Computed values

compound; symmetry; case; theory; result; measured
BeP2; C2/c, #15; substitutional boron impurity at the beryllium site (site 2 of 2), 1 out of 8; r2SCAN; "cell parameter a 10.01 Å; lattice parameter b 9.976 Å; lattice constant c 7.798 Å; mean distance between the dopant and its 4 nearest neighbours 2.017 Å; ΔV_atom/V_atom -2.508 %"; -
CsYHgSe3; Cmcm, #63; -; RPBE; "cell parameter a 4.374 Å; lattice parameter b 16.948 Å; lattice constant c 11.349 Å"; a = 4.223, b = 15.839, c = 10.997 Å (153 K, diffraction, on the paper's own axes)
Fe3CoNi2; Pmmm; -; PBEsol; "cell parameter a 2.470 Å; lattice parameter b 3.509 Å; lattice constant c 7.455 Å; crystal density 8.837 g/cc; average nearest-neighbor distance 2.470 Å"; -
3R-CuAlO2; -; +1% equibiaxial strain in (10-10); r2SCAN; "cell parameter a 2.839 Å; lattice constant c 17.14 Å; crystal density 5.063 g/cc; average nearest-neighbor distance 1.889 Å; d_min(O–first shell) 1.885 Å; first-shell O bond distance (max.) 1.916 Å"; "unstrained CuAlO2 (delafossite, R-3m): a = 2.854, c = 16.926 Å (single crystal, hexagonal setting, single-crystal X-ray diffraction); unstrained CuAlO2 (rhombohedral, R-3m): density = 5.104 g/cm³ (X-ray)"
inverse Heusler Fe2CoGa; -; -; r2SCAN+D4; cell parameter a 5.709 Å; -
Ca2PdAu; -; (010) film, thickness: approx. 9 Å, indexing: ordered cell; PBEsol; "cell parameter a 5.735 Å; lattice parameter b 7.794 Å; average nearest-neighbor distance 2.845 Å; geometric thickness (center to center of the outermost atoms) 6.632 Å"; -
Ti4RuCo4Ni; P4/mmm, #123; -; PBEsol; "cell parameter a 2.996 Å; lattice constant c 13.81 Å; crystal density 7.864 g/cc; average nearest-neighbor distance 2.501 Å"; -
Ga5AlAs2Sb4; Pm, #6; substitutional tin impurity at the aluminum site, 1 out of 4; r2SCAN; "cell parameter a 7.373 Å; lattice parameter b 4.263 Å; lattice constant c 10.39 Å; mean distance between the dopant and its 4 nearest neighbours 2.733 Å; ΔV_atom/V_atom 1.567 %"; -
CsCdAs; P4/nmm, #129; -; r2SCAN; "cell parameter a 4.677 Å; lattice constant c 8.772 Å; crystal density 5.542 g/cc; average nearest-neighbor distance 3.088 Å"; -
V2S5; P21/m; -0.5% biaxial strain in the (001) plane; r2SCAN+D3(BJ); "cell parameter a 7.480 Å; lattice parameter b 4.441 Å; lattice constant c 8.437 Å; crystal density 3.108 g/cc; average nearest-neighbor distance 2.147 Å; d_min(V–first shell) 2.024 Å"; unstrained V2S5 (phase not stated): density = 3 g/cm³ (specific gravity)
BaAu2SiS3Se; P1, #1; -; r2SCAN; "cell parameter a 6.360 Å; lattice parameter b 6.440 Å; lattice constant c 6.508 Å; crystal density 5.963 g/cc; average nearest-neighbor distance 2.354 Å"; -
ScTe; P63/mmc; Cd substituting for Sc, 1 in 16; r2SCAN; "cell parameter a 4.171 Å; lattice constant c 13.70 Å; mean distance between the dopant and its 6 nearest neighbours 3.016 Å; ΔV_atom/V_atom 1.544 %"; -